DFT results

## Tl2CuMnCl6 [C2/m, #12], magnetic configuration: parallel
r²SCAN results
net magnetic moment: 0.40 μB/atom

## CoCuO4 [I4_1md, #109], 16 GPa
AM05 results
net magnetic moment: 0.27 μB/atom

## BaMg4Ag2Zn [R-3m, #166]
r²SCAN results
net magnetic moment: 0.00 μB/atom

## ordered Mg0.25Zn0.75S [P3m1, #156]
r²SCAN results
net magnetic moment: 0.00 μB/atom

## MnPdTe2 [R3m, #160], atomically thin sheet, thickness of 3 layers
rVV10 results
net magnetic moment: 0.89 μB/atom

## SrCu2ZnSe3 [Pnma]
r²SCAN results
net magnetic moment: 0.00 μB/atom

## Ba5ZnGa2 [I4/mcm]
r²SCAN results
net magnetic moment: 0.02 μB/atom

## K3Np3HfS8 [R-3m, #166]
r²SCAN+rVV10 results
net magnetic moment: 0.80 μB/atom

## paraelectric LiTaO3
r²SCAN+rVV10 results
net magnetic moment: 0.00 μB/atom

## Mn2Ga5 [P4/mbm, #127]
r²SCAN results
net magnetic moment: 0.74 μB/atom
measured: saturation moment per atom 0.3871 μB (magnetisation measurement)

## MgMnIn4Se8 [R3m]
r²SCAN+rVV10 results
net magnetic moment: 0.00 μB/atom

## Ra2AmMoO6 [Fmmm, #69]
r²SCAN+U results
net magnetic moment: 0.00 μB/atom

## MnNi2As [P4/mmm], -1.6% biaxial strain in the (001) plane
GGA-PBEsol results
net magnetic moment: 0.00 μB/atom

## orthorhombic GeS
r²SCAN results
net magnetic moment: 0.00 μB/atom

## Cs2Bi2PaTe6 [C2/m, #12]
r²SCAN+rVV10 results
net magnetic moment: 0.00 μB/atom

## MnCr2GeSe6 [R3, #146]
GGA-PBEsol results
net magnetic moment: 0.90 μB/atom

## Ba2V2Te2O11 [P2_1/m, #11]
r²SCAN+U results
net magnetic moment: 0.00 μB/atom

## Th3NiSi2 [Pnma, #62]
r²SCAN results
net magnetic moment: 0.00 μB/atom

## NiFeO(PO4) [Pnma]
r²SCAN+U results
net magnetic moment: 0.00 μB/atom

## ReRhCoSi [F-43m, #216], fixed MnRhCoSi cell
PBEsol+SOC results
net magnetic moment: 0.30 μB/atom

## Ba3Sb2O [Pbam]
r²SCAN results
net magnetic moment: 0.00 μB/atom

## UNiGe [Pnma, #62]
r²SCAN results
net magnetic moment: 0.00 μB/atom

## CaScAs [I4/mmm, #139]
r²SCAN results
remark: the magnetic order is undecided
net magnetic moment: 0.24 μB/atom

## Ba5In2Ga2Sn4Br2 [R-3m, #166]
r²SCAN+rVV10 results
net magnetic moment: 0.00 μB/atom